First-principles data

crystal & space group & system & lab value & theory & result \\
\hline
rock-salt MgSe & Fm-3m & - & heat capacity = 47.98 J/(mol K) (rock salt, 298 K), standard entropy = 62.76 J/(mol K) (rock salt, 298 K) & PET-OMAD-S (machine-learned potential) & directionally averaged linear coefficient of thermal expansion (CTE) at 300 K 19.65 10⁻⁶/K; mean Gruneisen parameter ⟨γ⟩ (300 K) 1.921; heat capacity at constant pressure (300 K) 48.76 J/(mol K); entropy (298.15 K) 67.56 J/(mol K) \\
zinc tin fluoride ZnSnF6 & R-3 & - & - & r²SCAN, harmonic & ratio of upper to lower edge energy of the lowest-energy phonon gap with the r2SCAN meta-GGA (taken as 1 if gapless) 1.3; zero-point energy (r2SCAN) 52.1 meV/atom; entropy of lattice vibrations at 298 K at the r2SCAN level 198.4 J/(mol K) \\
calcium silver antimonide CaAgSb & P63mc & temperature: 300 & CaAgSb (Pnma): volume = 24.75 Å³/atom (diffraction) & PET-OMAD, anharmonic (SCPH), at 300 K (on a structure that the potential relaxed and DFT didn't) & SCPH atomic volume at 300 K using a machine learning interatomic potential 24.43 A^3/atom; SCPH vibrational entropy S_vib at 300 K (MLIP) 124.8 J/(mol K) \\
potassium sodium gold selenide K6NaAuSe3 & P63mc & element: K & - & r²SCAN+rVV10, harmonic, at constant volume & lattice specific heat at 298 K in the harmonic approximation (r2SCAN) 267 J/(mol K) \\
KMgInAs2 & I-4m2 & element: K & - & PBEsol, harmonic, at constant volume & harmonic lattice specific heat at 298 K computed with the PBEsol functional 119.0 J/(mol K) \\
strontium technetium oxide SrTc2O6 & P-31m & double counting: following, kelvin: 600 & - & PBEsol+DMFT at 600 K & share of the density of states projected onto magnetic ions at the poorer gap edge in dynamical mean-field theory (0 if there is no gap or a wide band sets it) 0.0 %; electronic heat capacity coefficient by DMFT 55.8 mJ/(mol K²) \\
Cu2ScInO4 & R-3m & temperature: 300 & - & PET-MAD, anharmonic (SCPH), at 300 K, on a structure that the potential relaxed and DFT didn't & SCPH atomic volume at 300 K using a machine learning interatomic potential 13.27 A^3/atom; SCPH vibrational entropy S_vib at 300 K (MLIP) 184.0 J/(mol K) \\
BaSrBr4 & Pmc21 & element: Sr & - & r²SCAN+rVV10, harmonic, at constant volume & lattice specific heat at 298 K in the harmonic approximation (r2SCAN) 147.0 J/(mol K) \\
alpha-alane (AlH3) & - & under an applied pressure of 6 GPa & AlH3 (R-3c) at ambient pressure: heat capacity = 41.16 J/(mol K) (298.15 K, low-temperature calorimetry) & PET-OMAD-S (machine-learned potential) & minimum optical phonon frequency ω_min at the Γ point (imaginary modes negative) 262.0 cm⁻¹; directionally averaged linear coefficient of thermal expansion (CTE) at 300 K 7.365 10⁻⁶/K; basal-plane linear expansion coefficient α⊥ at 300 K 8.198 10⁻⁶/K; linear thermal expansion coefficient parallel to the c axis at 300 K 5.700 10⁻⁶/K; mean Gruneisen parameter ⟨γ⟩ (300 K) 0.609; heat capacity at constant pressure (300 K) 39.028 J/(mol K) \\
AlB2-type ScB2 & - & - & linear thermal expansion coefficient = 7.1 10⁻⁶/K (293 to 873 K, average over directions), linear thermal expansion coefficient = 4.9 10⁻⁶/K (along c, 303 to 1373 K) & PET-OMAD-S (machine-learned potential) & minimum optical phonon frequency ω_min at the Γ point (imaginary modes negative) 414.2 cm⁻¹; directionally averaged linear coefficient of thermal expansion (CTE) at 300 K 5.625 10⁻⁶/K; basal-plane linear expansion coefficient α⊥ at 300 K 1.701 10⁻⁶/K; linear thermal expansion coefficient parallel to the c axis at 300 K 13.47 10⁻⁶/K; mean Gruneisen parameter ⟨γ⟩ (300 K) 1.070; heat capacity at constant pressure (300 K) 49.47 J/(mol K) \\
Nowotny–Juza LiZnP & - & - & - & PET-OMAD-S (machine-learned potential) & directionally averaged linear coefficient of thermal expansion (CTE) at 300 K 16.63 10⁻⁶/K; mean Gruneisen parameter ⟨γ⟩ (300 K) 1.440; heat capacity at constant pressure (300 K) 66.42 J/(mol K); entropy (298.15 K) 73.74 J/(mol K) \\
KNbO2 & P63/mmc & - & - & PET-OMAD-S (machine-learned potential) & entropy (298.15 K) 78.32 J/(mol K) \\